Within DFT (LDA), VH2 (space group Fm-3m) (on the lattice of NbH2) is found to have a magnetic moment of 0.00 μ_B/atom.
rock-salt caesium fluoride was studied in DFT-PBEsol, where its Hill shear modulus equals 10.65 GPa, its aggregate Young's modulus Y (VRH) equals 28.07 GPa, its C11 equals 48.77 GPa, its C12 equals 14.27 GPa and its C44 equals 7.63 GPa. When it is measured, the shear modulus is 9.61 GPa (NaCl structure, polycrystal, 298 K, Voigt-Reuss-Hill average of single-crystal constants, from single-crystal elastic constants), the Young's modulus is 25.41 GPa (NaCl structure, polycrystal, 298 K, Voigt-Reuss-Hill average of single-crystal constants, from single-crystal elastic constants), the C11 is 44.06 GPa (NaCl structure), the C12 is 13.8 GPa (NaCl structure, single crystal, 298 K, adiabatic, ultrasonic) and the C44 is 7.03 GPa (NaCl structure).
Within DFT-PBEsol, rock-salt scandium monosulphide (space group Fm-3m) is found to have a C44 of 34.78 GPa, a direction-averaged Drude plasma frequency of 6.810 eV, a product of resistivity and electron mean free path, averaged over directions of 8.401 10⁻¹⁶ Ω m², a ν (Hill average) of 0.275, a polycrystalline longitudinal sound velocity of 7.096 km s⁻¹ and a polycrystalline transverse sound velocity of 3.951 km s⁻¹.
DyPt2ZnSi (space group P4/nmm) was studied in DFT-PBE, where its volume equals 17.9 Å³/atom.
GaIn4Ni3Ba (space group P6/mmm) was studied in DFT-r2SCAN, where its density equals 6.93 g/cm³, its energy relative to competing phases equals 56 meV/atom, its E_coh equals 3.52 eV/atom and its total density of states (TDOS) at E_F equals 0.52 per eV per atom.
CsCl-type CsI (space group Pm-3m) was studied in DFT-r2SCAN, where its directional harmonic mean hole mass ⟨1/m_h*⟩⁻¹ equals 1.008 m₀.
common salt (NaCl) was studied in DFT-PBEsol (remark: without LO-TO splitting), where its maximum zone-center phonon frequency (no LO-TO splitting) equals 171 cm⁻¹. Measurements on NaCl (Fm-3m) find a highest zone-centre phonon of 164 cm⁻¹ (film, far-infrared transmission).
GeSiO4 (space group I-4) was studied in DFT-PBEsol, where its wavenumber of the lowest-lying optical phonon at the Brillouin zone centre (negative if imaginary) equals 146.1 cm⁻¹, its average κ_L at 300 K equals 12.38 W/(m·K), its lattice thermal conductivity κ_⊥ (normal to c) at 300 K equals 13.80 W/(m·K), its lattice thermal conductivity in the c direction at 300 K equals 9.540 W/(m·K) and its average lattice thermal conductivity of the isotopically pure crystal at 300 K equals 12.50 W/(m·K).
Within DFT-r2SCAN, VRbCl3 (space group P63/mmc) is found to have a density of 3.12 g/cm³, an energy relative to competing phases of -45 meV/atom and an E_coh of 3.85 eV/atom.
PdNdKO3 (space group C2/m) was studied in DFT-r2SCAN (remark: 4f moments left out), where its magnetic moment equals 0.00 μ_B/atom.
Mg3LaN3 (space group P-31m) was studied in DFT-r2SCAN, where its volume equals 14.7 Å³/atom.
dipotassium magnesium dicarbonate (K2Mg(CO3)2) (space group Cm) was studied in DFT-r2SCAN, where its magnetic moment equals 0.00 μ_B/atom.
Within TPSS, wurtzite InN (space group P63mc) is found to have a volume of 16.0 Å³/atom. Measurements on it find a volume of 15.39 Å³/atom (diffraction).
Within SevenNet-l3i5+D3(BJ) (machine-learned potential), lithium azide (LiN3) (space group R-3m) (remark: without LO-TO splitting) is found to have a maximum zone-center phonon frequency (no LO-TO splitting) of 2270 cm⁻¹. Measurements on LiN3 (C2/m) find a highest zone-centre phonon of 2092 cm⁻¹ (infrared-active asymmetric azide stretch).
Within DFT-PBEsol, half-Heusler AlLiSi (at a pressure of 7.5 GPa) is found to have a wavenumber of the lowest-lying optical phonon at the Brillouin zone centre (negative if imaginary) of 390.2 cm⁻¹.
Within DFT-r2SCAN, Ga (space group Cmce) is found to have an electronic DOS in a window of about ±0.2 eV centered on the Fermi energy of 0.172 states/eV per atom, a mean magnitude of the group velocity on the Fermi surface of 8.557 10⁵ m/s, a direction-averaged Drude plasma frequency of 5.453 eV and a product of resistivity and electron mean free path, averaged over directions of 20.88 10⁻¹⁶ Ω m².